DFT results

When tetragonal SiS2 ((001) biaxial strain, ε = -3%) is calculated with GGA-PBEsol, the volume is 21.1 Å³ per atom. As measured, unstrained SiS2 (I-42d) has a volume of 21.34 Å³/atom (diffraction).
When K2Pt (space group Fm-3m, no. 225) is calculated with rSCAN, the volume is 36.0 Å³ per atom.
We ran revTPSS on half-Heusler ZrCoSb (space group F-43m) and found that its volume is 18.3 Å³ per atom.
We ran r²SCAN on NdCoC2 (space group Amm2) and found that its volume is 13.0 Å³ per atom.
We ran vdW-DF-cx on NbZr2HfN4 (space group P-6m2, no. 187) and found that its volume is 11.4 Å³ per atom.
We ran r²SCAN on TaMg2CuO5 (space group Cm, no. 8) and found that its volume is 11.3 Å³ per atom.
When TeOF2 (space group P4_1, no. 76) is calculated with r²SCAN, the volume is 15.4 Å³ per atom. Experimentally, TeOF2 (P21) has a volume of 15.07 Å³/atom (diffraction).
We ran r2SCAN+rVV10 on brucite MgH2O2 (space group P-3m1, no. 164) ((0001) biaxial strain, ε = +3%) and found that its volume is 8.1 Å³ per atom. When unstrained MgH2O2 (P-3m1) is measured, the volume is 8.15 Å³/atom (diffraction).
When zinc-blende AlAs (space group F-43m) (+3% uniaxial strain along [110]) is calculated with GFN1-xTB (tight binding), the volume is 21.9 Å³ per atom. Measurements on unstrained AlAs (F-43m) find a volume of 22.67 Å³/atom (diffraction).
When Cu2AgTi (space group I-4m2, no. 119) is calculated with GGA-PBE, the volume is 14.6 Å³ per atom.
We ran r²SCAN on TaNbW (space group I4mm) and found that its volume is 17.2 Å³ per atom.
When AlCu3U2 (space group P6_3/mmc, no. 194) (non-spin-polarized) is calculated with r²SCAN, the volume is 16.2 Å³ per atom.
When B2AsSb (space group R3m) (+1.5% biaxial strain in the (11-20) plane) is calculated with GGA-PBEsol, the volume is 16.2 Å³ per atom.
We ran GGA-PBEsol on Pd2Ti (space group I4/mmm, no. 139) and found that its volume is 14.9 Å³ per atom.
When U2WOs2 (space group Cmcm) is calculated with r²SCAN, the volume is 17.7 Å³ per atom.
When GaF2 (space group Pc, no. 7) is calculated with r2SCAN+D4, the volume is 14.6 Å³ per atom.